Formula & Symmetry & Case & Method & Remark & Result & measured \\
\hline
CH2CoO3 & R-3 & - & r2SCAN+U+rVV10 & - & atomic volume 10.6 Å³ per atom & volume 10.97 Å³/atom (295 K, diffraction) \\
Zr2Se2S(10-1) & C2/m & - & DFT (r2SCAN) & - & surface energy per unit area 0.45 J/m² & - \\
Ba2ZnS3 & Pnma & (100) surface, ending in Ba over S (out of ZnS), half a plane of Ba, S, Zn (out of ZnS) and S, from the bulk band edges & hybrid DFT (HSE06) & - & surface ionisation energy 3.27 eV & - \\
Cu2CoGaO4 & P-3m1 & - & r2SCAN+U & - & electron occupation of the 4p subshell per gallium atom 0.7; occupied Ga 4p band center relative to the valence band maximum -5.70 eV; electron occupation of the 2p subshell per oxygen atom 5.0; occupied O 2p band center relative to the valence band maximum -4.91 eV & - \\
BiRuSe & P21/c & - & DFT (r2SCAN) & - & Pugh's ductility index (B/G) 1.58; longitudinal elastic wave velocity (v_l) 4.62 km s⁻¹; S-wave velocity V_S 2.71 km s⁻¹; mean sound speed 3.00 km s⁻¹; Debye temperature 323 K; theoretical minimum κ_L 0.73 W m-1 K-1 & - \\
La3Zn4Sn4 & Immm & - & DFT (r2SCAN) & - & plasma frequency 2.92 eV; root-mean-square Fermi velocity 4.87 ×10⁵ m/s; bulk resistivity × electron mean free path 29.4 ×10⁻¹⁶ Ω m²; smallest principal plasma frequency 2.66 eV; highest plasma frequency ω_p in any direction 3.08 eV; resistivity–mean free path product along the best axis 26.3 ×10⁻¹⁶ Ω m² & - \\
LaMg2Al & Cmcm & - & DFT (r2SCAN) & - & ε_2^inter(3 eV) 7.8; ε_2^inter(5 eV) 5.3 & - \\
C3H4N6O & P21/c & - & r2SCAN+rVV10 shifted to the HSE06 gap & - & direct absorption onset at α = 1 μm⁻¹ 4.37 eV; theoretical absorption edge offset above E_g 0.17 eV; direct absorption onset at α = 10 μm⁻¹ 4.49 eV; direct-transition absorption coefficient α(589 nm) 0.00 per μm; η_max of an ideal 0.5 μm thick solar cell (direct transitions only) 0.0 % & - \\
Li2AgYBr6 & C2 & - & r2SCAN+rVV10 & - & electron effective mass along [101] 2.4 m_e; electron effective mass along [10−1] 3.1 m_e; effective electron mass in the b direction 3.3 m_e & - \\
In2AlP2As & I-4m2 & (001) in-plane biaxial strain of +0.8% & PET-OMAD-S+D3(BJ) (machine-learned potential) & without LO-TO splitting & highest-frequency Γ mode without LO–TO splitting 408 cm^-1 & - \\
Ca2BiAs & P4/mmm & - & r2SCAN+rVV10 & - & shortest Ca–As bond length 3.08 Å; shortest Ca–Bi bond length 3.50 Å & - \\
RuCu2Ag & P3m1 & - & DFT (PBEsol) & - & minimum optical phonon frequency ω_min at the Γ point (imaginary modes negative) 64.48 cm^-1 & - \\